| crystal | space group | measured | theory | remark | result |
|---|---|---|---|---|---|
| brookite TiO2 | - | a = 5.145, b = 9.184, c = 5.447 Å (diffraction, on the paper's own axes), density = 4.133 g/cm³ (brookite, 298 K, calculated from X-ray cell) | r²SCAN | - | lattice constant a 5.152 Å; lattice constant b 9.193 Å; c 5.458 Å; ρ 4.104 g/cm^3; mean NN distance 1.890 Å; min. Ti–1NN distance 1.872 Å |
| In4MnMgSe8 | R3m, rhombohedral | - | SCAN+rVV10 | not the ground state | DOS near E_F (about ±0.4 eV) 0.102 states/eV per atom; spin polarization near the Fermi level 88.05 %; largest local magnetic moment (spin contribution) 4.343 μ_B |